Computed values

- Ga2Pd4Mg3 (space group P-3m1, trigonal), -2.4% biaxial strain parallel to (0001): SOGGA volume 14.6 Å³ per atom
- CaV2O9P2 (space group Pnma, orthorhombic): r²SCAN+U volume 12.0 Å³ per atom [experiment: volume = 11.91 Å³/atom (diffraction)]
- RuPt5 (space group Cmmm, orthorhombic): DFT-r2SCAN volume 15.0 Å³ per atom
- SnMnS4 (space group P2/m, monoclinic): r²SCAN+rVV10 volume 20.7 Å³ per atom
- Hf3C2N (space group P-3m1, trigonal): HSEsol+SOC volume 12.0 Å³ per atom
- GaCo3 (space group Fm-3m, cubic): DFT-PBEsol (remark: doubtful) volume 11.0 Å³ per atom
- Al2SbAs (space group I-42d, tetragonal): r²SCAN+rVV10 volume 25.8 Å³ per atom
- ZnPbSe2 (space group R-3m, rhombohedral), under an applied pressure of 1.5 GPa: DFT (LDA) volume 21.8 Å³ per atom
- Sr3CuAg2As3 (space group R32), at 2 GPa: DFT-PBEsol volume 22.8 Å³ per atom
- B2Al2NP3 (space group C2, monoclinic): PET-OMat-S (machine-learned potential) volume 13.4 Å³ per atom
- Ni2VTiGe4 (space group I4/mmm, tetragonal): DFT-PBEsol volume 13.4 Å³ per atom
- PuK2Rb3O6 (space group C2/m, monoclinic): r²SCAN+U volume 19.0 Å³ per atom